Calculated properties

Experimentally, BaCu2GeS4 (P31) has a volume of 21.65 Å³/atom (diffraction).
Q: What does PBE give for BaCu₂GeS₄ (P3₁21)?
A: The atomic volume is 22 Å³ per atom.

Q: What does MACE-MPA-0 (machine-learned potential) give for CoCuAl4 (C2/m) (remark: without LO-TO splitting)?
A: The highest optical phonon frequency at Γ is 386 cm^-1.

Q: What does r²SCAN+rVV10 give for defect chalcopyrite ZnAl₂Te₄?
A: The electron DOS mass m_de is 0.40 m_0, the CB effective density of states at 300 K is 6.4e+18 cm⁻³, the energy separation between the two lowest conduction bands is 0.25 eV, the valence-band hole effective mass is 0.65 m_0, the hole DOS effective mass is 2.0 m_0 and the hole effective density of states (Nv) at 300 K is 7.3e+19 cm⁻³.

Task: estimate the r²SCAN result for Pd₂TaIn (P4/mmm).
Answer: per-atom electron population of the occupied In(5p) states 2.2 and normalized first moment of the occupied In 5p projected density of states about E_F -4.15 eV

Task: estimate the r²SCAN result for Sc₆GaAl₂ (P4₂/mnm).
Answer: distance between the nearest scandium and gallium atoms 2.83 Å and distance between the nearest scandium and aluminum atoms 2.93 Å

Q: What does r²SCAN give for La₂NiRh (Amm2)?
A: The C_abs/V of a small sphere in water (400–700 nm) is 14 μm²/μm³ and the C_abs/V of a small sphere in water (700–1350 nm) is 4.5 μm²/μm³.

Q: What does r²SCAN give for Ti₃Zn₂O (P4₁32)?
A: The ⟨q_Bader⟩(Ti) is 1.11 e, the ⟨q_Bader⟩(Zn) is -0.93 e and the ⟨q_Bader⟩(O) is -1.49 e.

Q: What does MS1 give for tetragonal YC₂ (I4/mmm)?
A: The DOS near E_F (about ±0.4 eV) is 0.241 states/eV per atom.